DFT results

triclinic Co3RhP8 (P1); DFT-r2SCAN; theoretical energy gap: 0.42 eV
orthorhombic cobalt phosphosulphide (Pmn21); DFT-PBE; theoretical energy gap: 0.10 eV [observed: CoPS (pyrite-type derivative, tetragonal): band gap = 0.4 eV (298 K)]
orthorhombic Mg3B2N4 (Ibam); DFT-r2SCAN; theoretical energy gap: 2.98 eV
cubic zinc monoxide (F-43m); GW (G0W0 from LDA); theoretical energy gap: 2.15 eV [observed: band gap = 3.27 eV (zinc blende)]
layered lithium cobalt dioxide (R-3m), +2.4% isotropic strain within the (0001) plane; GLLB-SC; theoretical energy gap: 2.40 eV
hexagonal SrZnSi (P63/mmc); DFT-HSE06; theoretical energy gap: 0.00 eV
tetragonal YOS (I4/mmm); DFT-PBE; theoretical energy gap: 1.87 eV
tetragonal LuBi2O4Cl (P4/mmm); DFT-HSE06; theoretical energy gap: 2.49 eV
monoclinic OsSbS (P21/c); DFT-HSE06; theoretical energy gap: 1.91 eV [observed: band gap = 1.2 eV (powder, 300 K, handbook value)]
tetragonal Rb2AgCl4 (I4/mmm); DFT-HSE06; theoretical energy gap: 0.00 eV
tetragonal Rb2CaTa2O7 (I4/mmm); DFT-HSE06; theoretical energy gap: 3.60 eV
AlBP2, freestanding sheet; GLLB-SC; theoretical energy gap: 2.76 eV